Simulation summary

tetragonal spinel MnV$_2$O$_4$ (I4$_1$/a); r2SCAN+U; volume: 11 Å³/atom [lab value: MnV2O4 (Fd-3m): volume = 11.04 Å³/atom (diffraction)]
Gd$_3$U$_2$O$_{10}$ (Cm); r2SCAN+U; calculated least direct gap: 1.20 eV; calculated band gap with spin-orbit coupling: 0.85 eV
CuZr$_2$O$_5$ (Cc); r²SCAN; formation energy: -2.9 eV/atom
amorphous (Al$_2$O$_3$)$_{0.421}$(Y$_2$O$_3$)$_{0.231}$(SiO$_2$)$_{0.347}$; r2SCAN+rVV10 (remark: a learned potential made the glass; this method failed its lab check; its conductivities tend to be low); Allen-Feldman thermal conductivity at 300 K: 0.950 W/(m K); thermal diffusivity at 300 K: 0.422 mm²/s
Sc$_4$In$_2$O (I4/mmm); MACE-MPA-0 (machine-learned potential); shear modulus (Hill average): 22.88 GPa; Young's modulus (Hill average): 61.44 GPa; elastic constant C11: 118.3 GPa; elastic constant C12: 50.77 GPa; elastic constant C13: 35.03 GPa; elastic constant C33: 109.2 GPa
monolayer InSe on Mo(110); r2SCAN+rVV10 with HSE06 band edges (remark: the sheet didn't stay whole; this method failed a lab check: a barrier's change between two contacts, against spectra); electron barrier: 0.947 eV; hole barrier: 1.465 eV
Sr$_3$ZnIn$_3$ (C2/m); r²SCAN; elastic constant (C11): 51.1 GPa; elastic constant (C12): 27.7 GPa; elastic constant (C13): 19.4 GPa; elastic constant (C22): 43.9 GPa; elastic constant (C23): 26.9 GPa; elastic constant (C33): 58.4 GPa
double perovskite LiLa$_2$TaO$_6$; r²SCAN; static dielectric constant: 30
Ba$_3$Bi$_2$InO$_9$ (P$\bar{3}$m1); r²SCAN; volume: 16 Å³/atom
Co$_2$RhNi$_2$Al$_5$ (Amm2), +1% isotropic strain within the (010) plane; GGA-PBEsol (remark: doubtful: the k-mesh, or the interpolation on it, may be too coarse); density of states within about 0.2 eV of the Fermi level: 0.547 states/eV per atom
Y4Ga2Ge5 (P2/m); r²SCAN; bulk modulus: 83 GPa
V$_2$B$_3$ contact on BP (110); r²SCAN; interface energy: 2.48 J/m²
Ba$_8$IrPt$_2$Ag (P2/m); r²SCAN; electrons per atom (filled shells, Ba 5p): 6.0; band centre from the Fermi level (filled shells, Ba 5p): -14.11 eV; electrons per atom (filled shells, Ir 5d): 8.9; band centre from the Fermi level (filled shells, Ir 5d): -1.72 eV; electrons per atom (filled shells, Pt 5d): 9.5; band centre from the Fermi level (filled shells, Pt 5d): -2.85 eV
ZrMo$_2$O$_8$ (C2/m), Co$_\text{Zr}$ defect; r2SCAN+rVV10 with HSE06 band edges (remark: further charges may be stable); zero phonon line (hole capture at charge -2): 2.53 eV; relaxation energy (hole capture at charge -2): 0.61 eV; mean phonon energy (hole capture at charge -2): 83 meV; lower bound on the Huang Rhys factor (hole capture at charge -2): 7.4; classical barrier to nonradiative capture (hole capture at charge -2): 1.52 eV; emission peak if radiative (hole capture at charge -2): 1.92 eV
Co$_2$PtNi$_3$Al$_6$(100) surface (P2/m), film 12.2 angstroms in thickness; r2SCAN+rVV10; work function: 4.8 eV
ordered Ga$_{0.5}$Al$_{0.5}$Te (P$\bar{6}$m2); vdW-DF-C09; calculated smallest direct gap: 0.913 eV
RbKNaH$_3$ (P2$_1$/m); r²SCAN; energy above hull: 22 meV/atom; cohesive energy: 1.87 eV/atom; density: 1.99 g/cm³
LaPdSbO6 (P312), N on O's site, in equilibrium with the phases into which the crystal would decompose; r2SCAN with HSE06 band edges; formation energy with Fermi level in mid gap: 4.50 eV
HfIn (P4/mmm); r²SCAN; calculated band gap: 0.0 eV
Sb2OSe2 (C2/m); DFT-LDA; electron effective mass: 0.23 m_e
Cs$_2$Hg$_3$I$_8$ (Cm); r2SCAN+rVV10; calculated band gap: 2.0 eV
Ba$_2$Pd$_3$PtGa$_4$ (P$\bar{4}$m2); r²SCAN; mean Bader basin volume (Ba): 24.8 Å³; mean Bader basin volume (Pd): 23.2 Å³; mean Bader basin volume (Pt): 24.7 Å³; mean Bader basin volume (Ga): 17.1 Å³
half-Heusler TiIrAs (F-43m), at 300 K; r²SCAN; median free path (heat carriers): 87 nm; median speed (heat carriers): 2.5 km/s; median lifetime (heat carriers): 29 ps
Zn$_2$CoSn (P6$_3$/mmc); HSE (remark: without LO-TO splitting); highest zone-center phonon: 263 cm-1
Ni$_3$AuSi$_6$ (R$\bar{3}$m); r²SCAN; rms displacement along one axis at 0 K (Ni): 0.038 Å; rms displacement along one axis at 0 K (Au): 0.038 Å; rms displacement along one axis at 0 K (Si): 0.047 Å
Tl$_3$PmDy$_2$S$_6$ (C2/m); r2SCAN+rVV10; distance to the next valence band: 1.05 eV
K4MnF6 (R-3c); r2SCAN+U; electron effective mass: 0.56 m_e
Ca$_2$Pt$_4$Zn$_3$In (P$\bar{4}$m2); r²SCAN; states at the Fermi level: 0.33 per eV per atom
LiAlC$_4$N$_4$ (P$\bar{4}$3m); WC (remark: without LO-TO splitting); highest zone-center phonon: 2235 cm-1
film of Sn (100) on baddeleyite-structured ZrO$_2$ (111); r2SCAN+rVV10; spacing: 2.28 Å
full-Heusler NbFe$_2$Al (Fm$\bar{3}$m), -2% isotropic strain within the (110) plane; r²SCAN; lowest optical phonon at the zone centre (negative if imaginary): 249.8 cm⁻¹
ordered AgGaSe$_{0.5}$S$_{1.5}$ (C2), N$_\text{S}$ defect, 2b lattice site, (x, y, z) = (0, 0.27, 0.5), growth limit where this defect forms most easily; r2SCAN with HSE06 band edges (remark: further charges may be stable); formation energy with Fermi level in mid gap: 2.41 eV